We ran DFT (PBEsol) on rutile HfO2 (space group P42/mnm) and found that its cell volume per atom is 12.5 Å^3/atom. Measurements on HfO2 (P21/c) find a volume of 11.53 Å³/atom (diffraction).
We ran DFT (PBEsol) on α-elemental tin (space group Fd3̄m) (-3% biaxial strain in the (001) plane) and found that its cell volume per atom is 34.0 Å^3/atom. In experiments on unstrained Sn (Fd-3m), the volume is 34.19 Å³/atom (diffraction).
When ζ-Ta₄C₃ is calculated with r²SCAN+rVV10, the cell volume per atom is 12.2 Å^3/atom.
When Li₂SnBr₆ (lithium tin bromide) (space group R3̄) is calculated with r2SCAN meta-GGA, the clamped-ion permittivity ε∞ computed with the r2SCAN functional is 3.69.
We ran r2SCAN meta-GGA on TiEuO₃Br (space group C2/m) (remark: the magnetic order is undecided) and found that its net magnetic moment μ is 1.00 μB per atom.
We ran DFT (PBE) on DyAg2In (space group Fm-3m) and found that its bulk elastic modulus is 78 GPa.
We ran r²SCAN+D4 on Th₂AlH₄ (thorium aluminum hydride) (space group I4/mcm) and found that its heat of formation is -0.53 eV/atom.
We ran PET-OMAD-S (machine-learned potential) on MgCdZnS₃ (magnesium cadmium zinc sulfide) (space group P3m1) (remark: without LO-TO splitting) and found that its highest phonon wavenumber at q = 0 (without LO–TO splitting) is 365 cm-1.
When ordered Si₀.₅Sn₀.₅ (space group R3̄m) (+2% biaxial strain in the (11-20) plane, other dimensions held) is calculated with GFN1-xTB (tight binding), the minimum optical phonon frequency ω_min at the Γ point (imaginary modes negative) is 45.10 cm-1.
We ran r²SCAN+rVV10 on FePS₄ (space group I222) and found that its net magnetic moment μ is 0.00 μB per atom.
When KZnAs (potassium zinc arsenide) (space group P6₃/mmc) (+0.5% uniaxial strain along [0001]) is calculated with DFT (PBE), the theoretical Eg^dir is 0.442 eV.
When Tl2SrO2 (space group R-3m) is calculated with r²SCAN+rVV10, the density is 8.56 g/cm^3, the ΔE vs. competing phases is -32 meV/atom and the atomisation energy per atom is 4.13 eV/atom.
When tritantalum pentanitride (space group Cmcm) is calculated with PET-OMAD-S (machine-learned potential), the cell volume per atom is 12.7 Å^3/atom. In the lab, it shows a volume of 12.82 Å³/atom (diffraction).
When Be2Zn2P3 (space group R-3m) is calculated with r2SCAN meta-GGA, the electrical resistivity at 300 K is 29.3 μΩ cm.
When rhombohedral copper scandium oxide is calculated with r²SCANh, the net magnetic moment μ is 0.00 μB per atom.
When RbMgCO₃F (space group P6̄c2) is calculated with HSE06 hybrid DFT, the cell volume per atom is 14.1 Å^3/atom. As measured, RbMgCO3F (P-62m) has a volume of 13.21 Å³/atom (293 K, diffraction).
When nickel disulphide (space group P3̄m1) is calculated with r2SCAN meta-GGA, the net magnetic moment μ is 0.00 μB per atom.
When La₂In₂I (lanthanum indium iodide) (space group P6₃/mmc) is calculated with PBEsol with the coupling to phonons, the Sommerfeld coefficient is 8.67 mJ/(mol K²).
When NaCa₃FeO₅ (sodium calcium iron oxide) (space group C2/m) is calculated with r²SCAN+U, the density is 3.68 g/cm^3 and the ΔE vs. competing phases is 89 meV/atom.
We ran r²SCAN+rVV10 on HgNiS₂ (mercury nickel sulfide) (space group P2₁/c) (remark: without LO-TO splitting) and found that its highest phonon wavenumber at q = 0 (without LO–TO splitting) is 377 cm-1.
When ordered Mg₀.₅Hg₀.₅S (space group P4̄m2) (+2% biaxial strain in the (001) plane) is calculated with DFT-LDA, the elastic strain energy is 2.654 meV/atom and the mean in-plane stress (negative in compression) is 0.913 GPa.
We ran DFT (PBEsol) on hcp elemental cadmium (-1.5% biaxial strain in the (10-10) plane) (remark: doubtful) and found that its largest Cd–ligand distance in the first coordination shell is 3.214 angstrom.
We ran r²SCAN+SOC on Nb₁₃Ta₂C₆N₉ (space group Cm) (far pair) and found that its DOS near EF (about ±0.4 eV) is 0.430 states/eV per atom.
We ran DFT (PBEsol) on K₄TeI₂ (space group P4₁22) (compare: mixture) and found that its V_PBEsol is 54.07 Å^3/atom and its E_form at the PBEsol level is -1.189 eV/atom.